First-principles data

Calculations on monoclinic SnSi4C in Cm, No. 8 with HSE06 yield a volume of 18.6 Å³/atom.
With rVV10, we obtain for orthorhombic GeS in Pnma (+0.8% uniaxial strain along [001]) a volume of 22.2 Å³/atom. Experimentally, unstrained GeS (Pnma) has a volume of 20.54 Å³/atom (diffraction).
With r2SCAN, we obtain for ZrTa2N in I4/mmm a volume of 15.7 Å³/atom.
With mBEEF, we obtain for Mg3TiPd4 in P4/mmm a volume of 15.7 Å³/atom.
Calculations on trigonal tricalcium dinitride in P-3m1, No. 164 with HSE06 yield a volume of 17.2 Å³/atom.
With PET-OMAD-S (machine-learned potential), we obtain for PdAuZn in I4mm a volume of 14.8 Å³/atom.
Calculations on tetragonal Cu2MgMnS4 in I-42m, No. 121 with r2SCAN yield a volume of 19.3 Å³/atom.
With HSE06, we obtain for tetragonal TiWRu4ZnSn in P4/mmm, No. 123 a volume of 14.5 Å³/atom.
With r2SCAN+rVV10, we obtain for monoclinic C10H14Cl6S2Sb2 in P2_1/c, No. 14 a volume of 14.0 Å³/atom.
With PBEsol, we obtain for monoclinic FeCo2Ni2Pt in Cm, No. 8 a volume of 11.4 Å³/atom.
With LDA, we obtain for Kr in Im-3m a volume of 38.6 Å³/atom.
Calculations on ZnGaAsS in Pmm2 with r2SCAN yield a volume of 21.2 Å³/atom.